DFT results

Ba2CaPd3O6 in Fmmm, O vacancy, site 32p at 0.19 0.12 0.4, in the growth that favours it most
functional: r2SCAN with HSE06 band edges
remark: further charges may be stable
defect formation energy at the valence band maximum (q = +2): 1.84 eV
defect formation energy at the valence band maximum (q = +1): 1.66 eV
defect formation energy at the valence band maximum (q = -1): 3.75 eV
defect formation energy at the valence band maximum (q = -2): 6.44 eV

Hf$_5$O$_2$N$_5$ in C2/m
functional: r2SCAN
ε$_2$ at 3 eV excluding the intraband (Drude) term: 2.0
ε$_2$ at 5 eV excluding the intraband (Drude) term: 6.4

C in Fd-3m, sheared by +2.25% between the [001] and [110] axes
functional: GW (G0W0@HSE06)
calculated lowest direct bandgap: 7.436 eV
experiment: unstrained C (Fd-3m): smallest direct gap 7.3 eV (ultraviolet reflectance with Kramers-Kronig analysis)

KFeAlH$_6$(130) surface in C2/m, ISPIN = 1
functional: r2SCAN+rVV10
remark: may be polar
surface energy σ: 0.44 J/m2

CsLuHgTe3 in Cmcm
functional: r2SCAN+rVV10
shortest Hg–Te distance: 2.77 angstrom
shortest Lu–Te distance: 3.06 angstrom
shortest Cs–Te distance: 3.84 angstrom

Mn$_5$Te$_8$ in C2/m
functional: r2SCAN+rVV10
Fermi-level density of states g(E$_F$) in the presence of SOC: 0.38 per eV per atom

RbPuSe$_4$ in P4/nbm
functional: r2SCAN+rVV10
occupied Se 4p band center relative to the valence band maximum: -2.88 eV

RhCoNiAl$_3$(11-20) surface in P3m1, 6.1 Å thick film
functional: PET-OMat-S (machine-learned potential)
surface energy σ: 1.65 J/m2